Computed values

compound  symmetry  system  observed  functional  remark  result
ilmenite-type ZnTiO3  -  -  band gap = 3.1 eV  PBE0  -  calculated band gap 5.6 eV
film of Ta2C(10-10) on ZnSnSb2(101)  -  -  -  r2SCAN+rVV10  this method failed a lab check: work of separation  work of separation per unit area 2.98 J/m^2
NaTlCu2Te2  P-3m1, No. 164  -  -  r²SCAN  -  calculated direct band gap 1.050 eV
Pb(HF)2(AsF6)2  P-1, No. 2  -  -  r2SCAN+rVV10  -  electric field gradient (EFG) Vzz at hydrogen nuclei 3.68 ×10²¹ V/m²; ηQ(H) 0.01; magnitude of the H quadrupole coupling constant 0.254 MHz; H NQR frequency ν_NQR (highest line) 0.191 MHz
Pd3P2S8(0001)/HgF2(111) heterojunction  -  -  -  r2SCAN+rVV10 with HSE06 band edges  -  VBO (Pd3P2S8 − HgF2) 1.27 eV; CBO (Pd3P2S8 − HgF2) 1.31 eV
InRhSbO6  P-31c, No. 163  -  -  HSE06  -  size of the largest magnetic moment inside any rhodium atomic sphere 0.59 μ_B
D019 YAl3  P63/mmc  -  a = 6.276, c = 4.582 Å  r2SCAN+rVV10  -  a-axis length 6.267 Å; lattice constant c 4.585 Å
RbSH  P21/m  -  -  r2SCAN and r2SCAN+rVV10  -  electronic contribution to the dielectric constant 2.70; ionic part of the relative permittivity 2.82; index of refraction 1.64; double refraction 0.069; reflectivity below the band gap 0.059; αe 6.64 Å³ per formula unit
La4In3Ge  Pmm2  -  -  r²SCAN  -  magnetic moment 0.0 μ_B/atom
Cd4Te2SeS  I-42m, No. 121  S-site vacancy  -  r2SCAN+rVV10 with HSE06 band edges  further charges may be stable  E(0/2+) - E_VBM 0.81 eV; E_CBM - E(0/2+) 0.57 eV
cubic ZnS  -  -  linear thermal expansion coefficient = 6.7 10⁻⁶/K (sphalerite, 313 K)  r²SCAN  -  average linear thermal expansion coefficient at 100 K 2.3 ppm/°C; average linear thermal expansion coefficient at 200 K 5.9 ppm/°C; average linear thermal expansion coefficient at 300 K 7.1 ppm/°C; average linear thermal expansion coefficient at 400 K 7.6 ppm/°C; average linear thermal expansion coefficient at 500 K 7.9 ppm/°C; average linear thermal expansion coefficient at 700 K 8.1 ppm/°C
BaBeTiO4  Cm, No. 8  -  -  r2SCAN+SOC  -  SOC-induced valence-band spin splitting 0.00 meV; conduction-band spin splitting 0.00 meV; spin-splitting coefficient α for conduction electrons 0.05 eV Å
a-HfSiO4 with a crystalline TiVN2 overlayer, interfacial oxygen 4.5 nm⁻²  -  -  -  r²SCAN  a learned potential made the glass  workfunction of the detached gate metal 5.752 eV
BeB2C2  Pbcn, No. 60  -  -  r²SCAN  -  magnetic moment 0.0 μ_B/atom
Ag2CdSiTe2Se2  C2, No. 5  -  -  r2SCAN+rVV10  -  B0 45 GPa
AuU(PO4)2  C2/m, No. 12  -  -  r2SCAN+U shifted to the HSE06 gap  -  calculated offset of the absorption onset above the band gap 0.09 eV; direct absorption edge (α = 10 μm⁻¹) 2.83 eV; direct-transition absorption coefficient α(589 nm) 0.00 per μm; ideal solar cell efficiency for a 0.5 μm thick absorber with direct absorption only 10.1 %